According to r2SCAN, DyFe4Te4 (Cmmm) (remark: 4f moments left out) has a maximum local magnetic moment of 3.01 μ_B, a magnetization of 0.00 T, an absolute spin polarisation at the Fermi level of 0.00 % and an energetic preference for ferromagnetism over the lowest-lying alternative ordering of -11 meV per magnetic atom.
At the OFR2 level, Mn2NiCu (I4/mmm) shows a maximum local magnetic moment of 3.16 μ_B, a magnetization of 0.00 T, an absolute spin polarisation at the Fermi level of 0.00 % and an energetic preference for ferromagnetism over the lowest-lying alternative ordering of -185 meV per magnetic atom.
At the r2SCAN+U level, Cs3MnCl5 (I4/mcm) (remark: the magnetic order is undecided) shows a maximum local magnetic moment of 4.31 μ_B, a magnetization of 0.18 T and an energetic preference for ferromagnetism over the lowest-lying alternative ordering of 0.0 meV per magnetic atom.
At the r2SCAN level, Ta3Fe2Si (C2/m) shows a maximum local magnetic moment of 2.42 μ_B, a magnetization of 0.00 T, an absolute spin polarisation at the Fermi level of 0.00 % and an energetic preference for ferromagnetism over the lowest-lying alternative ordering of -28 meV per magnetic atom.
According to r2SCAN, Sc32NiSb31 (Im-3m) has a maximum local magnetic moment of 0.29 μ_B, a magnetization of 0.07 T and an absolute spin polarisation at the Fermi level of 48 %.
At the r2SCAN level, Er2Mn2Si2C (C2/m) (remark: 4f moments left out) shows a maximum local magnetic moment of 2.33 μ_B, a magnetization of 0.00 T, an absolute spin polarisation at the Fermi level of 0.00 % and an energetic preference for ferromagnetism over the lowest-lying alternative ordering of -103 meV per magnetic atom.
According to r2SCAN, CoFe4B12N12Se3S2 (C2/m) has a maximum local magnetic moment of 2.82 μ_B and a magnetization of 0.05 T.
According to r2SCAN, Mn4Al11 (P-1) has a maximum local magnetic moment of 2.62 μ_B, a magnetization of 0.12 T and an absolute spin polarisation at the Fermi level of 10 %.
According to r2SCAN+U, Cu2FeRh3O7 (P6_3/mmc) (remark: the magnetic order is undecided) has a maximum local magnetic moment of 3.65 μ_B and a magnetization of 0.00 T.
At the r2SCAN level, Sr3Rh2O7 (I4/mmm) (remark: the magnetic order is undecided) shows a maximum local magnetic moment of 0.58 μ_B, a magnetization of 0.16 T, an absolute spin polarisation at the Fermi level of 91 % and an energetic preference for ferromagnetism over the lowest-lying alternative ordering of 0.0 meV per magnetic atom.
At the r2SCAN+rVV10 level, Cu(NH3)2(C2N3)2 (P21/c) (remark: the magnetic order is undecided) shows a maximum local magnetic moment of 0.67 μ_B, a magnetization of 0.06 T and an energetic preference for ferromagnetism over the lowest-lying alternative ordering of 0.0 meV per magnetic atom.
At the r2SCAN+rVV10 level, BiRuF7 (P2_1/c) shows a maximum local magnetic moment of 1.13 μ_B, a magnetization of 0.00 T and an energetic preference for ferromagnetism over the lowest-lying alternative ordering of -8 meV per magnetic atom.
At the r2SCAN+U+rVV10 level, Mn2Ti2F15 (P2_1) (remark: the magnetic order is undecided) shows a maximum local magnetic moment of 3.26 μ_B, a magnetization of 0.29 T and an energetic preference for ferromagnetism over the lowest-lying alternative ordering of 0.0 meV per magnetic atom.
At the r2SCAN level, MnCo2P (Fm-3m) shows a maximum local magnetic moment of 3.35 μ_B, a magnetization of 1.61 T, an absolute spin polarisation at the Fermi level of 100 % and an energetic preference for ferromagnetism over the lowest-lying alternative ordering of 242 meV per magnetic atom.
At the r2SCAN+rVV10 level, PdC (P1) (remark: the magnetic order is undecided) shows a maximum local magnetic moment of 0.48 μ_B, a magnetization of 0.21 T, an absolute spin polarisation at the Fermi level of 75 % and an energetic preference for ferromagnetism over the lowest-lying alternative ordering of 0.0 meV per magnetic atom.
At the r2SCAN+rVV10 level, MnGaAlTe3Se (P3m1) shows a maximum local magnetic moment of 4.31 μ_B, a magnetization of 0.00 T, an absolute spin polarisation at the Fermi level of 0.00 % and an energetic preference for ferromagnetism over the lowest-lying alternative ordering of -25 meV per magnetic atom.
According to r2SCAN, Ra2CeOsO6 (Fm-3m) has a maximum local magnetic moment of 0.99 μ_B, a magnetization of 0.00 T and an energetic preference for ferromagnetism over the lowest-lying alternative ordering of -18 meV per magnetic atom.
At the r2SCAN level, LiEuCu2P2 (P-3m1) shows a maximum local magnetic moment of 6.63 μ_B, a magnetization of 0.00 T, an absolute spin polarisation at the Fermi level of 0.00 % and an energetic preference for ferromagnetism over the lowest-lying alternative ordering of -4 meV per magnetic atom.
According to r2SCAN+U+rVV10, CuSiF6·4H2O (P21/c) (remark: the magnetic order is undecided) has a maximum local magnetic moment of 0.78 μ_B, a magnetization of 0.07 T and an energetic preference for ferromagnetism over the lowest-lying alternative ordering of 0.0 meV per magnetic atom.
At the r2SCAN+U level, Ag2CuO4 (Pc) shows a maximum local magnetic moment of 0.62 μ_B, a magnetization of 0.00 T and an energetic preference for ferromagnetism over the lowest-lying alternative ordering of -14 meV per magnetic atom.
At the r2SCAN level, Mg3MnScN4 (P21/c) shows a maximum local magnetic moment of 2.90 μ_B, a magnetization of 0.00 T and an energetic preference for ferromagnetism over the lowest-lying alternative ordering of -177 meV per magnetic atom.
According to r2SCAN+U, CaMn2Fe14O24 (C2/m) has a maximum local magnetic moment of 4.10 μ_B, a magnetization of 1.00 T and an energetic preference for ferromagnetism over the lowest-lying alternative ordering of -182 meV per magnetic atom.
According to r2SCAN+rVV10, CuTiS2 (Fdd2) has a maximum local magnetic moment of 0.69 μ_B, a magnetization of 0.00 T, an absolute spin polarisation at the Fermi level of 0.00 % and an energetic preference for ferromagnetism over the lowest-lying alternative ordering of -8 meV per magnetic atom.
According to r2SCAN, NiAs-type VP (P6_3/mmc) has a maximum local magnetic moment of 1.15 μ_B, a magnetization of 0.00 T, an absolute spin polarisation at the Fermi level of 0.00 % and an energetic preference for ferromagnetism over the lowest-lying alternative ordering of -66.7 meV per magnetic atom.
At the r2SCAN level, EuNb8O14 (Pbam) (remark: the magnetic order is undecided) shows a maximum local magnetic moment of 6.72 μ_B, a magnetization of 0.29 T, an absolute spin polarisation at the Fermi level of 64 % and an energetic preference for ferromagnetism over the lowest-lying alternative ordering of 0.0 meV per magnetic atom.
According to PBE0, Cu3Fe4AuO8 (R-3m) has a maximum local magnetic moment of 4.06 μ_B and a magnetization of 1.25 T.
At the r2SCAN level, Y6MnTe2 (P-62m) shows a maximum local magnetic moment of 3.65 μ_B, a magnetization of 0.03 T, an absolute spin polarisation at the Fermi level of 19 % and an energetic preference for ferromagnetism over the lowest-lying alternative ordering of 43 meV per magnetic atom.
At the r2SCAN level, CoNi2Ge2 (C2/m) shows a maximum local magnetic moment of 0.61 μ_B, a magnetization of 0.00 T and an absolute spin polarisation at the Fermi level of 0.00 %.
At the r2SCAN level, LaNiO3 (Pnma) shows a maximum local magnetic moment of 0.98 μ_B, a magnetization of 0.21 T, an absolute spin polarisation at the Fermi level of 100 % and an energetic preference for ferromagnetism over the lowest-lying alternative ordering of 12 meV per magnetic atom.
At the r2SCAN+U level, Li5Fe3O8 (C222) (remark: the magnetic order is undecided) shows a maximum local magnetic moment of 3.86 μ_B, a magnetization of 0.26 T and an energetic preference for ferromagnetism over the lowest-lying alternative ordering of -120 meV per magnetic atom.
At the r2SCAN+rVV10 level, Gd2SnO5 (C2/m) shows a maximum local magnetic moment of 6.87 μ_B, a magnetization of 0.00 T and an energetic preference for ferromagnetism over the lowest-lying alternative ordering of -3 meV per magnetic atom.
At the r2SCAN+U level, YTiO3 (Cc) (remark: the magnetic order is undecided) shows a maximum local magnetic moment of 0.66 μ_B, a magnetization of 0.06 T and an energetic preference for ferromagnetism over the lowest-lying alternative ordering of 0.0 meV per magnetic atom. Experimentally, YTiO3 (Pnma) has an ordered moment of 0.753 μB (for Ti, the component along the 7.6 Å axis, at 2 K, by neutron diffraction, on a powder) and a saturation moment per atom of 0.166 μB (single crystal).